Computed values

RbSc(HPO3)2 (P-3m1)
functional: DD-r²SCANH with spin-orbit coupling
difference between the lowest direct and fundamental band gaps (E$_{dir}$ − E$_g$) in DD-r2SCANH: 0.09 eV

SrZnPF (P4/nmm)
functional: PBEsol
remark: doubtful
hole effective mass (harmonic mean over directions): 0.423 m_e

CePt$_2$B$_2$ (Fddd)
functional: r²SCAN
formation energy from the elements: -0.68 eV per atom

Li$_2$MgH$_4$ (P4$_1$22)
functional: Boltzmann transport at a constant relaxation time (r²SCAN's bands fitted to HSE06's, with spin-orbit coupling)
(S²σ)_max for electron doping (CRTA, τ = 10 fs, T = 600 K): 29.0 μW/(cm K²)
(S²σ)_max for electron doping along the highest-PF axis (CRTA, τ = 10 fs, T = 600 K): 29.2 μW/(cm K²)
(S²σ)_max for hole doping (CRTA, τ = 10 fs, T = 600 K): 44.6 μW/(cm K²)
peak thermoelectric power factor (PF) for holes along the most favourable axis at 600 K with a constant relaxation time of 10 fs: 50.7 μW/(cm K²)
electron transport effective mass at 600 K and a carrier density of 10²¹ cm⁻³: 0.73 m_e
CRTA Seebeck coefficient α at an n-type doping level of 10²¹ cm⁻³ and 600 K: -85 μV K⁻¹

Zr$_2$SiN (P6$_3$/mmc)
functional: phonons alone in r²SCAN, at 300 K
electron λ$_{mfp}$ (300 K, r2SCAN): 4.2 nm

ZnP$_2$O$_6$ (C2)
functional: G0W0 from r²SCAN, before the exciton
computed fundamental gap from G0W0 without electron–hole interaction: 8.47 eV

CuAu-ordered GaAlN$_2$ (P$\bar{4}$m2), under biaxial strain of -0.5% in the (001) plane
functional: PBEsol
VRH shear modulus G: 111.3 GPa
E$_{VRH}$: 281.5 GPa
elastic stiffness coefficient c$_{11}$: 389.5 GPa
elastic stiffness coefficient c$_{12}$: 54.60 GPa
elastic stiffness coefficient c$_{13}$: 155.8 GPa

K$_2$PdSe$_2$ (Immm)
functional: r²SCAN
volume per atom: 27.1 Å³/atom

InTe (Fm$\bar{3}$m), at a pressure of 3 GPa
functional: r²SCAN
volume per atom: 28.6 Å³/atom
measured: InTe (Fm-3m) at ambient pressure: volume 29.22 Å³/atom (diffraction)

Li$_5$Au$_5$Zn$_6$In$_4$ (I$\bar{4}$)
functional: r²SCAN
magnetic moment per atom: 0.00 μ_B/atom

RuAsP (Pmn2$_1$)
functional: r²SCAN, of the electrons alone, at long wavelengths
refractive index n: 4.330
double refraction: 0.545

CsSnS3 (P-1)
functional: r²SCAN+rVV10
magnetic moment per atom: 0.00 μ_B/atom